We ran r²SCAN+U on orthorhombic PdMnNaO4 (space group Imma) and found that its electrons per atom (filled shells, Mn 3d) is 4.9, its band centre from the valence band top (filled shells, Mn 3d) is -4.00 eV, its electrons per atom (filled shells, Pd 4d) is 7.9, its band centre from the valence band top (filled shells, Pd 4d) is -4.34 eV, its electrons per atom (filled shells, O 2p) is 5.0 and its band centre from the valence band top (filled shells, O 2p) is -3.75 eV. We ran DFT-r2SCAN on Pb(SCN)Cl (space group Pnma) and found that its electrons per atom (filled shells, Pb 6s) is 2.0, its band centre from the valence band top (filled shells, Pb 6s) is -6.29 eV, its electrons per atom (filled shells, Pb 6p) is 1.0, its band centre from the valence band top (filled shells, Pb 6p) is -3.17 eV, its electrons per atom (filled shells, C 2p) is 2.1 and its band centre from the valence band top (filled shells, C 2p) is -4.04 eV. We ran HSE06 + SOC on n-type carriers in monoclinic BaB2F8 (space group C2/m) and found that its Seebeck coefficient at 300 K (doping 1e+18 per cm³) is -485 μV/K, its Seebeck coefficient at 300 K (doping 1e+19 per cm³) is -290 μV/K, its Seebeck coefficient at 300 K (doping 1e+20 per cm³) is -120 μV/K and its Seebeck coefficient at 300 K (doping 1e+21 per cm³) is -40 μV/K. We ran RS-DDH on tetragonal ZnMg5O6 (space group P4/mmm) (+1% biaxial strain in the (001) plane) and found that its computed band gap is 5.7 eV. When triclinic Al2Mg2O5 (space group P-1) is calculated with DFT-r2SCAN, the magnetic moment is 0.0 μB per atom. When orthorhombic Sn4Pt (space group Ccce) is calculated with DFT-r2SCAN, the interband ε2 (0.5 eV) is 99, the interband ε2 (0.75 eV) is 71, the interband ε2 (1 eV) is 56, the interband ε2 (1.25 eV) is 50, the interband ε2 (1.5 eV) is 46 and the interband ε2 (2 eV) is 34. When the (100) surface of tetragonal NbSiAs (space group P4/nmm) (top layer NbSiAs, then NbSiAs) is calculated with DFT-r2SCAN, the outer atoms move out from slab middle (Nb) is -0.16 Å, the outer atoms move out from slab middle (Si) is -0.02 Å and the outer atoms move out from slab middle (As) is -0.12 Å. When an interstitial chlorine atom (Cl_i) in alpha-Mg2GeO4 is calculated with the study of a defect (r²SCAN, against HSE06's band edges), the defect's formation energy in mid-gap, under the growth that favours it is 5.26 eV and the mid-gap cost of interstitial Cl from its element is 4.06 eV. We ran band alignment (HSE06, as a correction to r²SCAN+rVV10) on the (001) surface of orthorhombic CdTlI3 (space group Pnma) and found that its limiting barrier from InP by HSE06 is 0.65 eV, its barrier for holes from InP by HSE06 at the most stable face is 0.65 eV and its barrier for electrons from InP by HSE06 at the most stable face is 0.76 eV. When monoclinic Ca3Ba2Si4 (space group C2/m) is calculated with DFT-r2SCAN, the magnetic moment is 0.1 μB per atom. When MgGeO3 (space group Pmma) is calculated with DFT-HSE06, the computed band gap is 4.0 eV. Measurements on MgGeO3 (Pbca) find an optical gap of 5.68 eV (polycrystal, 295 K, diffuse reflectance). When HfNbC2 (space group R3m) is calculated with DFT-r2SCAN, the lowest optical phonon at the zone centre (negative if imaginary) is 135.2 cm⁻¹.